| Compound | Symmetry | Functional | Result | measured |
|---|---|---|---|---|
| MgZnSn2O6 | R3 | HSE | theoretical minimum direct energy gap 4.028 eV | - |
| TeO2 | Pbcn | HSE | theoretical Eg 4.47 eV | TeO2 (P41212): band gap = 3.58 eV (powder, 295 K, diffuse reflectance) |
| FrLi2As (francium lithium arsenide) | Pmmn, #59 | r2SCAN+rVV10 | electron m* (∥ c) 0.18 mₑ; effective mass of electrons along the crystallographic b axis 0.18 mₑ; electron effective mass along [100] 0.27 mₑ | - |
| CaCd3 intermetallic | Pm-3m, #221 | MS1 | density of states N(E) averaged over approximately EF ± 0.2 eV 0.545 states/eV per atom; mean Fermi speed 8.608 10⁵ m/s | - |
| K3SbS4 (potassium tetrathioantimonate) | I-43m, #217 | r2SCAN+rVV10 shifted to the HSE06 gap | threshold energy for direct absorption of 10 per micrometer 3.83 eV; direct absorption coefficient at 589 nm 0.00 per μm; ideal solar cell efficiency η (thickness L = 0.5 μm, direct absorption) 0.7 % | - |
| ordered HgSe0.75S0.25 | Cc, #9 | HSE12 | median energy of optical transitions 5.273 eV | - |
| KFeUS3 | Cmcm | r²SCAN | density of states at the Fermi energy including spin-orbit interaction 0.30 per eV per atom | - |
| LiEu2(CN2)I3 | Fd-3m, #227 | r2SCAN shifted to the HSE06 gap | n(0) 2.01; optical dielectric constant 4.03; RI at 589 nm 2.07; Abbe number 21; threshold energy for direct absorption of 1 per micrometer 3.31 eV; theoretical absorption edge offset above Eg 0.04 eV | - |